{"formula": "BaUTiO6", "sg": "P2_1/c", "case": "(001) slab, outermost layer O, subsurface TiO, from the bulk band edges", "xc": "r²SCAN", "surface IP [eV]": 6.3}
{"formula": "Nb3TeSe5", "sg": "Cm", "xc": "r²SCAN", "remark": "doubtful: it includes the strain energy of another functional's geometry", "ΔH_f [eV atom⁻¹]": -0.9}
{"formula": "MnCo", "sg": "Pmma", "xc": "HSEsol", "lowest zone-center optical phonon frequency (negative if imaginary) [cm^-1]": 167.4}
{"formula": "Pd2BiTe", "sg": "P-6m2", "case": "uniaxial strain ε = +2.4% along [1-100]", "xc": "HSE", "average volume per atom [A^3/atom]": 22}
{"formula": "BiAl2S4", "sg": "P4/nnc", "case": "T/K = 600", "xc": "r²SCAN", "median speed of heat-carrying phonons along the lowest-κ direction [km/s]": 1.6, "median phonon scattering time for heat-carrying modes in the direction of poorest heat conduction [ps]": 23}
{"formula": "Ca2MnIr3Ga4", "sg": "P-4m2", "xc": "r²SCAN", "modulus of elasticity in shear [GPa]": 31.0, "tensile modulus [GPa]": 85.0, "Poisson's ratio (μ)": 0.37, "density ρ [g/cm³]": 9.04, "modulus of hydrostatic compression [GPa]": 109, "universal anisotropy index A^U": 0.56}
{"formula": "Ba3Al2Ge4", "sg": "C2/m", "xc": "r²SCAN", "volume-normalised absorption cross-section of a small spherical particle in water over 400–700 nm [μm²/μm³]": 9.6, "volume-normalised absorption cross-section of a small spherical particle in water over 700–1350 nm [μm²/μm³]": 2.8}
{"formula": "Cd3HgZn2Te6", "sg": "P3m1", "case": "neutral Hg_Te (site 4 of 6), supercell size: 36 atoms", "xc": "r2SCANh", "remark": "doubtful: differences from other cells or methods may come from unequal k-meshes, smearings or other settings", "total magnetization of the cell [μB]": 2, "largest local magnetic moment (spin contribution) [μB]": 0.154}
{"formula": "Ca4PtAu3", "sg": "Pmm2", "xc": "r²SCAN", "calculated band gap [eV]": 0.0}
{"formula": "MgBe3SiP4", "sg": "P6_3mc", "xc": "r²SCAN", "average volume per atom [A^3/atom]": 16}
{"formula": "In2Te", "sg": "P-3m1", "case": "neutral In_Te, supercell size: 54 atoms", "xc": "HSE", "density of states within about 0.4 eV of the Fermi energy [states/eV per atom]": 0.259}
{"formula": "Ba2HgSb2", "sg": "Cmc21", "xc": "r2SCAN+rVV10", "stiffness matrix element C44 [GPa]": 12.9, "stiffness matrix element C55 [GPa]": 22.8, "stiffness matrix element C66 [GPa]": 29.0}
{"formula": "Li3TlTiS4", "sg": "P-43m", "case": "F_S", "xc": "r2SCAN+rVV10 with HSE06 band edges", "emission FWHM at 300 K for hole capture in charge state 0 [eV]": 0.42}
{"formula": "inverse perovskite Lu3InN", "measured": "volume = 20.39 Å³/atom (diffraction)", "xc": "r²SCAN", "average volume per atom [A^3/atom]": 20}
{"formula": "wurtzite GaN", "sg": "P63mc", "case": "Cd on Ga's site next to P on N's site", "xc": "HSE", "remark": "Cd_Ga–P_N(+4) can rearrange into a lower defect; Cd_Ga–P_N(+4) may not be converged; Cd_Ga–P_N can rearrange into a lower defect", "(+4/0) level relative to the valence band maximum [eV]": 0.52, "(+4/0) level's depth below the conduction band minimum [eV]": 2.68}
{"formula": "alpha-Ge", "case": "nearest-neighbor Bi_Ge–V_Ge pair", "xc": "HSE", "remark": "shallow levels aren't counted", "highest stable q [e]": 0, "lowest stable charge state [e]": -3}
{"formula": "LaNiGe3", "sg": "I4mm", "case": "(100) slab, 8.7-Å-thick slab", "xc": "LDA", "remark": "doubtful: it includes the strain energy of another functional's geometry", "surface energy σ [J m-2]": 1.1}
{"formula": "ordered In0.8Ga0.2As", "sg": "Imm2", "measured": "In0.8Ga0.2As (alloy, F-43m): highest zone-centre phonon = 250 cm⁻¹ (far-infrared reflectivity)", "xc": "PET-OMAD-S+D3(BJ) (machine-learned potential)", "remark": "without LO-TO splitting", "maximum zone-center phonon frequency (no LO-TO splitting) [cm^-1]": 250}
{"formula": "ThNiSi", "sg": "I4_1md", "xc": "r²SCAN", "real part of the dielectric function at 633 nm": 6.3, "imaginary part of the dielectric function at 633 nm": 21}
{"formula": "Mn5Co3", "sg": "Cmmm", "case": "(110) slab, outermost layer a half-occupied layer of Mn, subsurface Co", "xc": "r²SCAN", "vertical relaxation of surface manganese (negative towards the centre of the slab) [Å]": -0.09}
{"formula": "MgFeAlO4", "sg": "P4_122", "case": "T/K = 300", "xc": "r2SCAN+U", "a-axis lattice thermal conductivity of a single 100 nm grain [W/(m·K)]": 8.6, "b-axis lattice thermal conductivity of a single 100 nm grain [W/(m·K)]": 8.6, "c-axis lattice thermal conductivity of a single 100 nm grain [W/(m·K)]": 9.5}
{"formula": "Ta2FePtSn2", "sg": "I-42d", "xc": "GW (G0W0 from r2SCAN)", "spectral weight of the quasiparticle peak at the VBM": 0.71, "renormalisation factor Z at the conduction-band minimum": 0.76}
{"formula": "ZnTiN2", "sg": "Pm", "xc": "r2SCAN+rVV10", "average volume per atom [A^3/atom]": 12}
{"formula": "Cu2CdSiTeS3", "sg": "Cm", "case": "(111) slab, outermost layer S, subsurface Si, from the bulk band edges", "xc": "r²SCAN", "surface EA [eV]": 4.1}
{"formula": "amorphous Si0.6Al0.4O0.72N0.72 on GaAs", "xc": "r2SCAN with hybrid band edges", "remark": "a learned potential made the glass; this method failed its lab check", "electron barrier height [eV]": 2.521, "hole barrier height [eV]": 2.083}
{"formula": "Zr2Ni3Ge", "sg": "P6_3/mmc", "xc": "r²SCAN", "energy width ΔE of the hyperbolic window [eV]": 0.00, "⟨ε_2^inter⟩ (800–2500 nm)": 47}
{"formula": "LiPaGeS4", "sg": "Imma", "xc": "r²SCAN", "m_h* (∥ c) [mₑ]": 0.64, "a-axis hole mass m_h,a [mₑ]": 0.79, "b-axis hole effective mass [mₑ]": 2.3}
{"formula": "Rb3Na2ScF9", "sg": "P-3m1", "xc": "r²SCAN", "number of 4p electrons per rubidium atom in filled states": 6.0, "occupied Rb 4p band centre relative to E_F [eV]": -6.92, "number of 3d electrons per scandium atom in filled states": 1.1, "occupied Sc 3d band centre relative to E_F [eV]": -1.84, "number of 2p electrons per fluorine atom in filled states": 5.7, "occupied F 2p band centre relative to E_F [eV]": -1.15}
{"formula": "ThCN", "sg": "C2/m", "case": "holes", "xc": "r2SCAN + SOC", "(S²σ/τ)_max at T = 300 K [×10¹⁰ W/(m K² s)]": 16, "(S²σ/τ)_max at T = 600 K [×10¹⁰ W/(m K² s)]": 32, "(S²σ/τ)_max at T = 900 K [×10¹⁰ W/(m K² s)]": 46}
{"formula": "Li3UV2S6", "sg": "C2/m", "xc": "r²SCAN", "CBM effective mass [mₑ]": 3.60}
{"formula": "β-FeB", "sg": "Pnma", "measured": "density = 6.75 g/cm³", "xc": "r²SCAN", "density ρ [g/cm³]": 6.81, "decomposition energy ΔE_d (compound minus competing phases) [meV/atom]": 20, "density of states at the Fermi level [per eV per atom]": 0.42}
{"formula": "NbAu2", "sg": "P6/mmm", "case": "(11-20) biaxial strain, ε = -1.5%", "xc": "vdW-DF3-opt2", "density of states within about 0.2 eV of the Fermi energy [states/eV per atom]": 0.327}